Measured properties

Experiments find that PbF2 (Pnma, 12 atoms per cell, diffraction) has a unit cell volume of 192 Å³.
Experiments find that BeCo (Pm-3m, Z = 1, diffraction) has a unit cell volume of 18 Å³.
Experiments find that SnClF (Pnma, Z = 4, diffraction) has a unit cell volume of 271 Å³.
Experiment gives PrBe13 (NaZn13 type, Fm-3c, Z = 8) a unit cell volume of 1110 Å³.
Experiments find that Cu2CoSnSe4 (I-42m, Z = 2, X-ray powder diffraction) has a unit cell volume of 363 Å³.
Experiment gives RbMnF3 (Pm-3m, Z = 1) a unit cell volume of 77 Å³.
Experiment gives Co (hcp, P63/mmc, 2 atoms per cell, 298 K) a unit cell volume of 22 Å³.
Experiment gives ScTlS2 (P63/mmc, 8 atoms per cell, powder) a unit cell volume of 183 Å³.
Experiments find that CeO2 (cerianite, Fm-3m, Z = 4) has a unit cell volume of 158 Å³.
Experiments find that CsNaSe (P4/nmm, 6 atoms per cell, diffraction) has a unit cell volume of 201 Å³.
Experiment gives LiIn (NaTl type, Fd-3m, Z = 8, 300 K) a unit cell volume of 312 Å³.
Experiment gives GaSe (P63/mmc, Z = 4) a unit cell volume of 194 Å³.
Experiments find that C4H4ON2S (P21/c, Z = 4, 100 K, diffraction) has a unit cell volume of 520 Å³.
Experiments find that CsScAs2H2O8 (P21/c, 56 atoms per cell, 293 K, diffraction) has a unit cell volume of 778 Å³.
Experiments find that HgWO4 (C2/c, Z = 4, 295 K, diffraction) has a unit cell volume of 323 Å³.
Experiments find that TiInCu2 (Fm-3m, Z = 4, diffraction) has a unit cell volume of 241 Å³.
Experiment gives Sr9Ni7O21 (R-3c, hexagonal axes, Z = 6) a unit cell volume of 2830 Å³.
Experiment gives LiScO2 (tetragonal, I41/amd, Z = 4, Rietveld refinement) a unit cell volume of 164 Å³.
Experiments find that BaZrO3 (cubic perovskite, Pm-3m, Z = 1) has a unit cell volume of 73 Å³.
Experiment gives Pb5SO8 (P21/c, 56 atoms per cell, diffraction) a unit cell volume of 981 Å³.
Experiment gives V3Pd (Cr3Si type, Pm-3n, Z = 2) a unit cell volume of 112 Å³.
Experiment gives C6H18O7N3SCl (P31c, Z = 2, 300 K, diffraction) a unit cell volume of 588 Å³.
Experiment gives NpTe (NaCl type, Fm-3m, 8 atoms per cell, 298 K) a unit cell volume of 239 Å³.
Experiment gives NiSi2 (cubic Fm-3m, Fm-3m, 12 atoms per cell, diffraction) a unit cell volume of 158 Å³.
Experiment gives Mn2In2O7 (Fd-3m, 88 atoms per cell) a unit cell volume of 915 Å³.
Experiment gives LaRhIn5 (P4/mmm, 7 atoms per cell, single crystal, single-crystal X-ray diffraction) a unit cell volume of 166 Å³.
Experiments find that C26H18N4Ni (Cmc21, 196 atoms per cell, 150 K, diffraction) has a unit cell volume of 1840 Å³.
Experiments find that ZrH2 (body-centred tetragonal, I4/mmm, Z = 2, powder, X-ray diffraction) has a unit cell volume of 55 Å³.
Experiment gives TbNiGe2 (Cmcm, Z = 4, diffraction) a unit cell volume of 273 Å³.
Experiment gives MgCe (CsCl type, Pm-3m, Z = 1, 298 K) a unit cell volume of 60 Å³.
Experiment gives Cu2O (Pn-3m, 6 atoms per cell) a unit cell volume of 77 Å³.
Experiments find that La3ZrSb5 (P63/mcm, Z = 2, single crystal, 213 K, single-crystal X-ray diffraction at -60 degC) has a unit cell volume of 504 Å³.